{"formula": "Ag3Ti", "sg": "P4/mmm, No. 123", "xc": "EAM (force field)", "Hill shear modulus [GPa]": 29.88, "polycrystalline Young's modulus (Hill) [GPa]": 81.74, "elastic tensor component C11 [GPa]": 166.2, "elastic tensor component C12 [GPa]": 60.43, "elastic tensor component C13 [GPa]": 89.89, "elastic tensor component C33 [GPa]": 117.5}
{"formula": "NaSbSe2", "sg": "R-3m, No. 166", "xc": "DFT-PBEsol", "Hill shear modulus [GPa]": 23.03, "polycrystalline Young's modulus (Hill) [GPa]": 57.80, "elastic tensor component C11 [GPa]": 81.46, "elastic tensor component C12 [GPa]": 23.41, "elastic tensor component C13 [GPa]": 24.38}
{"formula": "w-InN", "case": "under biaxial strain of -1.5% in the (0001) plane", "xc": "DFT-PBEsol", "Hill shear modulus [GPa]": 53.35, "polycrystalline Young's modulus (Hill) [GPa]": 142.9, "elastic tensor component C11 [GPa]": 225.4, "elastic tensor component C12 [GPa]": 120.1, "elastic tensor component C13 [GPa]": 97.02, "elastic tensor component C33 [GPa]": 250.5, "measured": "InN (P63mc): C11 = 225 GPa (film, grazing-incidence inelastic x-ray scattering), C13 = 108 GPa (film, grazing-incidence inelastic x-ray scattering), C33 = 265 GPa (film, grazing-incidence inelastic x-ray scattering); unstrained InN (wurtzite, P63mc): C12 = 104 GPa (300 K)"}
{"formula": "NbTaSi4", "sg": "F222", "xc": "PET-OMAD-S (machine-learned potential)", "Hill shear modulus [GPa]": 120.9, "polycrystalline Young's modulus (Hill) [GPa]": 292.8, "maximum zone-centre vibrational frequency of the computational cell [cm^-1]": 408.2}
{"formula": "InBNP", "sg": "R3m, No. 160", "xc": "PET-OMAD-S (machine-learned potential)", "Hill shear modulus [GPa]": 64.49, "polycrystalline Young's modulus (Hill) [GPa]": 166.2, "elastic tensor component C11 [GPa]": 231.8, "elastic tensor component C12 [GPa]": 71.59, "elastic tensor component C13 [GPa]": 69.52, "elastic tensor component C33 [GPa]": 298.9}
{"formula": "GaInZnSe4", "sg": "I-4, No. 82", "xc": "PET-OMAD-S (machine-learned potential)", "Hill shear modulus [GPa]": 21.64, "polycrystalline Young's modulus (Hill) [GPa]": 54.41, "elastic tensor component C11 [GPa]": 56.69, "elastic tensor component C12 [GPa]": 33.10, "elastic tensor component C13 [GPa]": 26.18, "elastic tensor component C33 [GPa]": 53.01}
{"formula": "ordered Hg0.5Zn0.5Se", "sg": "P3m1, No. 156", "xc": "Stillinger-Weber (force field)", "Hill shear modulus [GPa]": 22.49, "polycrystalline Young's modulus (Hill) [GPa]": 59.85, "elastic tensor component C11 [GPa]": 100.4, "elastic tensor component C12 [GPa]": 47.18, "elastic tensor component C13 [GPa]": 38.57, "elastic tensor component C33 [GPa]": 84.39}
{"formula": "HfTiN2", "sg": "P4/mmm", "xc": "MACE-MPA-0 (machine-learned potential)", "Hill shear modulus [GPa]": 137.3, "polycrystalline Young's modulus (Hill) [GPa]": 351.7, "elastic tensor component C11 [GPa]": 452.9, "elastic tensor component C12 [GPa]": 208.3, "elastic tensor component C13 [GPa]": 141.6, "elastic tensor component C33 [GPa]": 518.1}
{"formula": "TiHfCP", "sg": "P4/mmm", "xc": "SevenNet-0 (machine-learned potential)", "Hill shear modulus [GPa]": 109.5, "polycrystalline Young's modulus (Hill) [GPa]": 276.1, "elastic tensor component C11 [GPa]": 332.8, "elastic tensor component C12 [GPa]": 210.2, "elastic tensor component C13 [GPa]": 47.17, "elastic tensor component C33 [GPa]": 459.1}
{"formula": "NbTi2HfN4", "sg": "P-6m2, No. 187", "xc": "PET-OMAD-S (machine-learned potential)", "Hill shear modulus [GPa]": 142.3, "polycrystalline Young's modulus (Hill) [GPa]": 360.5, "elastic tensor component C11 [GPa]": 472.5, "elastic tensor component C12 [GPa]": 164.4, "elastic tensor component C13 [GPa]": 137.9, "elastic tensor component C33 [GPa]": 497.1}
{"formula": "AgAuCu3Al5", "sg": "Cm", "xc": "SevenNet-0 (machine-learned potential)", "Hill shear modulus [GPa]": 21.00, "polycrystalline Young's modulus (Hill) [GPa]": 59.23, "maximum zone-centre vibrational frequency of the computational cell [cm^-1]": 347.6, "mixing energy relative to Au2Cu3Al5 and Ag2Cu3Al5 in the C2/m structure [meV atom⁻¹]": -4.735}
{"formula": "NaCl-type TiB", "xc": "PET-OMAD-S (machine-learned potential)", "Hill shear modulus [GPa]": 65.44, "polycrystalline Young's modulus (Hill) [GPa]": 173.9, "elastic tensor component C11 [GPa]": 404.0, "elastic tensor component C12 [GPa]": 52.16, "elastic tensor component C44 [GPa]": 28.77, "VRH Poisson's ratio": 0.329, "measured": "TiB (Pnma): Young's modulus = 467 GPa"}
{"formula": "BAlN2", "sg": "P-4m2, No. 115", "xc": "PET-OMAD-S (machine-learned potential)", "Hill shear modulus [GPa]": 166.5, "polycrystalline Young's modulus (Hill) [GPa]": 412.0, "elastic tensor component C11 [GPa]": 538.1, "elastic tensor component C12 [GPa]": 52.23, "elastic tensor component C13 [GPa]": 169.8, "elastic tensor component C33 [GPa]": 496.4}
{"formula": "AlLuN2", "sg": "P4/mmm, No. 123", "case": "fixed ScAlN2 cell", "xc": "DFT-PBEsol", "Hill shear modulus [GPa]": 217.4, "polycrystalline Young's modulus (Hill) [GPa]": 534.0, "elastic tensor component C11 [GPa]": 617.0, "elastic tensor component C12 [GPa]": 228.3, "elastic tensor component C13 [GPa]": 150.3}
{"formula": "CuNb", "sg": "P6_3/mmc, No. 194", "xc": "DFT-PBEsol", "Hill shear modulus [GPa]": 35.59, "polycrystalline Young's modulus (Hill) [GPa]": 99.70, "elastic tensor component C11 [GPa]": 196.8, "elastic tensor component C12 [GPa]": 168.2, "elastic tensor component C13 [GPa]": 133.7, "elastic tensor component C33 [GPa]": 240.1}
{"formula": "Al", "sg": "Fm-3m", "xc": "DFT-PBE", "remark": "doubtful", "Hill shear modulus [GPa]": 34.70, "polycrystalline Young's modulus (Hill) [GPa]": 90.78, "VRH Poisson's ratio": 0.308, "polycrystalline longitudinal sound velocity [km/s]": 6.779, "transverse wave speed cT in a polycrystalline solid [km/s]": 3.571, "Debye temperature (elastic) [K]": 467.3, "measured": "shear modulus = 26.2 GPa (fcc, 99.996 mass% purity), Young's modulus = 69 GPa (bulk), Poisson's ratio = 0.34 (bulk), longitudinal speed of sound = 6420 m/s (298 K, rolled), transverse speed of sound = 3.13 km/s, Debye temperature = 390 K (fcc, calorimetric)"}
{"formula": "zinc-blende GaAs", "sg": "F-43m, No. 216", "case": "at 8 GPa", "xc": "DFT-PBEsol", "Hill shear modulus [GPa]": 45.46, "polycrystalline Young's modulus (Hill) [GPa]": 119.2, "elastic tensor component C11 [GPa]": 144.9, "elastic tensor component C12 [GPa]": 85.15, "elastic tensor component C44 [GPa]": 60.25, "measured": "GaAs (F-43m) at ambient pressure: shear modulus = 46.6 GPa, C12 = 53.2 GPa; GaAs (cubic, F-43m) at ambient pressure: C44 = 59.6 GPa (298 K); GaAs (zincblende, F-43m) at ambient pressure: Young's modulus = 120 GPa, C11 = 119 GPa (300 K, recommended value)"}
{"formula": "B2 AlIr", "sg": "Pm-3m", "xc": "DFT-PBEsol", "Hill shear modulus [GPa]": 101.2, "polycrystalline Young's modulus (Hill) [GPa]": 267.4, "elastic tensor component C11 [GPa]": 333.3, "elastic tensor component C12 [GPa]": 207.6, "elastic tensor component C44 [GPa]": 139.2, "VRH Poisson's ratio": 0.321}
{"formula": "W2Co3Ag", "sg": "R-3m", "xc": "MACE-MPA-0 (machine-learned potential)", "Hill shear modulus [GPa]": 94.38, "polycrystalline Young's modulus (Hill) [GPa]": 249.7, "elastic tensor component C11 [GPa]": 382.4, "elastic tensor component C12 [GPa]": 186.9, "elastic tensor component C13 [GPa]": 162.3, "elastic tensor component C33 [GPa]": 334.8}
{"formula": "half-Heusler IrTiSb", "sg": "F-43m, No. 216", "xc": "PET-OMAD-S (machine-learned potential)", "Hill shear modulus [GPa]": 45.04, "polycrystalline Young's modulus (Hill) [GPa]": 124.6, "elastic tensor component C11 [GPa]": 228.4, "elastic tensor component C12 [GPa]": 152.6, "elastic tensor component C44 [GPa]": 50.53, "VRH Poisson's ratio": 0.383}
{"formula": "rutile GeO2", "case": "initial symmetry Pnnm", "xc": "DFT-PBEsol", "Hill shear modulus [GPa]": 131.1, "polycrystalline Young's modulus (Hill) [GPa]": 330.3, "elastic tensor component C11 [GPa]": 289.4, "elastic tensor component C12 [GPa]": 172.0, "elastic tensor component C13 [GPa]": 167.5, "measured": "shear modulus = 150 GPa (tetragonal), Young's modulus = 378 GPa (tetragonal), C11 = 337.2 GPa (rutile structure, 298 K), C12 = 188.2 GPa (single crystal, ultrasonics), C13 = 187.4 GPa (single crystal, ultrasonics)"}
{"formula": "full-Heusler SnNi2Ti", "case": "at 6 GPa", "xc": "PET-OMAD-S (machine-learned potential)", "Hill shear modulus [GPa]": 45.53, "polycrystalline Young's modulus (Hill) [GPa]": 126.3, "elastic tensor component C11 [GPa]": 210.0, "elastic tensor component C12 [GPa]": 175.7, "elastic tensor component C44 [GPa]": 85.40, "VRH Poisson's ratio": 0.388}
{"formula": "Nb3Ru2Al", "sg": "P4/mmm", "xc": "PET-OMat-S (machine-learned potential)", "Hill shear modulus [GPa]": 66.11, "polycrystalline Young's modulus (Hill) [GPa]": 176.0, "elastic tensor component C11 [GPa]": 290.0, "elastic tensor component C12 [GPa]": 90.28, "elastic tensor component C13 [GPa]": 148.1, "elastic tensor component C33 [GPa]": 213.3}
{"formula": "ordered Sc0.5In0.5N", "sg": "P4/mmm, No. 123", "case": "under +5.4% shear between [001] and [110]", "xc": "DFT-PBEsol", "Hill shear modulus [GPa]": 120.4, "polycrystalline Young's modulus (Hill) [GPa]": 299.4, "E(ε) − E(0) [meV atom⁻¹]": 14.10, "σ_shear [GPa]": 7.050, "VRH Poisson's ratio": 0.244}
{"formula": "AlGaNP", "sg": "Pc", "case": "2 + 2 superlattice", "xc": "PET-MAD-S 1.6 (machine-learned potential)", "Hill shear modulus [GPa]": 64.16, "polycrystalline Young's modulus (Hill) [GPa]": 162.2, "VRH Poisson's ratio": 0.264, "empirically estimated Vickers hardness [GPa]": 9.689, "polycrystalline longitudinal sound velocity [km/s]": 7.198, "transverse wave speed cT in a polycrystalline solid [km/s]": 4.077}
{"formula": "rock-salt NaCl", "xc": "DFT (LDA)", "Hill shear modulus [GPa]": 17.75, "polycrystalline Young's modulus (Hill) [GPa]": 44.96, "elastic tensor component C11 [GPa]": 70.50, "elastic tensor component C12 [GPa]": 12.99, "elastic tensor component C44 [GPa]": 12.71, "measured": "shear modulus = 14.8 GPa (isotropic-solid value), Young's modulus = 39 GPa, C11 = 48.6 GPa (NaCl type, single crystal), C12 = 12.4 GPa (single crystal, 298 K, adiabatic), C44 = 12.7 GPa (295 K)"}
{"formula": "Al3SrBa2Si3H3", "sg": "R3, No. 146", "xc": "PET-OMAD-S (machine-learned potential)", "Hill shear modulus [GPa]": 37.51, "polycrystalline Young's modulus (Hill) [GPa]": 90.19, "maximum zone-centre vibrational frequency of the computational cell [cm^-1]": 1195, "mixing energy relative to SrAlSiH and BaAlSiH in the P3m1 structure [meV atom⁻¹]": 2.194, "VRH Poisson's ratio": 0.202, "polycrystalline longitudinal sound velocity [km/s]": 5.196}
{"formula": "BeCdMgS3", "sg": "P3m1, No. 156", "xc": "PET-OMAD-S (machine-learned potential)", "Hill shear modulus [GPa]": 20.11, "polycrystalline Young's modulus (Hill) [GPa]": 54.59, "elastic tensor component C11 [GPa]": 87.83, "elastic tensor component C12 [GPa]": 44.67, "elastic tensor component C13 [GPa]": 45.20, "elastic tensor component C33 [GPa]": 142.3}
{"formula": "Ru3Pt", "sg": "Pm-3m", "xc": "MACE-MPA-0 (machine-learned potential)", "Hill shear modulus [GPa]": 188.6, "polycrystalline Young's modulus (Hill) [GPa]": 473.4, "elastic tensor component C11 [GPa]": 500.9, "elastic tensor component C12 [GPa]": 232.7, "elastic tensor component C44 [GPa]": 237.0, "VRH Poisson's ratio": 0.255}
{"formula": "zinc-blende ZnSe", "sg": "F-43m", "xc": "DFT-PBEsol", "Hill shear modulus [GPa]": 29.07, "polycrystalline Young's modulus (Hill) [GPa]": 75.97, "elastic tensor component C11 [GPa]": 89.87, "elastic tensor component C12 [GPa]": 53.30, "elastic tensor component C44 [GPa]": 39.67, "VRH Poisson's ratio": 0.307, "measured": "shear modulus = 29.1 GPa, Young's modulus = 69 GPa, C11 = 85 GPa (cubic, single crystal, 298 K), C12 = 46.2 GPa, C44 = 39.84 GPa (zinc blende), Poisson's ratio = 0.28 (sphalerite, CVD material)"}
{"formula": "ZnCdC2O6", "sg": "R32", "case": "2 + 2 superlattice", "xc": "SevenNet-l3i5+D3(BJ) (machine-learned potential)", "Hill shear modulus [GPa]": 38.17, "polycrystalline Young's modulus (Hill) [GPa]": 102.4, "VRH Poisson's ratio": 0.342, "polycrystalline longitudinal sound velocity [km/s]": 5.849, "transverse wave speed cT in a polycrystalline solid [km/s]": 2.866, "Debye temperature (elastic) [K]": 435.7}
{"formula": "TiSnHfN3", "sg": "I4mm, No. 107", "xc": "PET-OMat-S (machine-learned potential)", "Hill shear modulus [GPa]": 91.76, "polycrystalline Young's modulus (Hill) [GPa]": 228.5, "elastic tensor component C11 [GPa]": 376.4, "elastic tensor component C12 [GPa]": 124.7, "elastic tensor component C13 [GPa]": 83.43, "elastic tensor component C33 [GPa]": 154.6}